Computed values

Within DFT-r2SCAN, ordered W0.75Mo0.25Ta2 (Immm, No. 71) (at 8 GPa) is found to have a volume of 16.6 Å³ per atom.
Within DFT (LDA), InP (P42/mnm) is found to have a volume of 26.3 Å³ per atom. When InP (F-43m) is measured, the volume is 25.41 Å³/atom (diffraction).
B2 W0.5Mo0.5 (-1% biaxial strain in the (001) plane) was studied in optB88-vdW, where its volume equals 15.7 Å³ per atom.
Within DFT-r2SCAN, ScInAl2N4 (P-4m2, No. 115) is found to have a volume of 12.6 Å³ per atom.
C12H6N2O2S2 (P2_1/c, No. 14) (at 4 GPa) was studied in r2SCAN+D3(BJ), where its volume equals 9.6 Å³ per atom. When C12H6N2O2S2 (P21/c) at ambient pressure is measured, the volume is 11.47 Å³/atom (171 K, diffraction).
BaTlP (Pnma) was studied in DFT-r2SCAN, where its volume equals 31.5 Å³ per atom.
SiC (P3m1) (+1.5% biaxial strain in the (11-20) plane) was studied in r2SCAN+D3(BJ)-ATM, where its volume equals 10.5 Å³ per atom. As measured, unstrained SiC (R3m) has a volume of 10.33 Å³/atom (diffraction).
Within r2SCAN+rVV10, C14H16S4 (P-1) is found to have a volume of 9.8 Å³ per atom. Experimentally, C14H16S4 (P-1) has a volume of 10.52 Å³/atom (293 K, diffraction).
Within HSE06+D3, LiYI4 (P-1) is found to have a volume of 38.4 Å³ per atom.
Within MACE-MPA-0 (machine-learned potential), Pd2Ni3 (R-3m) is found to have a volume of 12.9 Å³ per atom.
Within r2SCAN+rVV10, Cs10Sn4Te3 (I-42m, No. 121) is found to have a volume of 48.1 Å³ per atom.
Within DFT-r2SCAN, Hf3IrPdIn3 (P-6, No. 174) (+2% biaxial strain in the (11-20) plane) is found to have a volume of 20.3 Å³ per atom.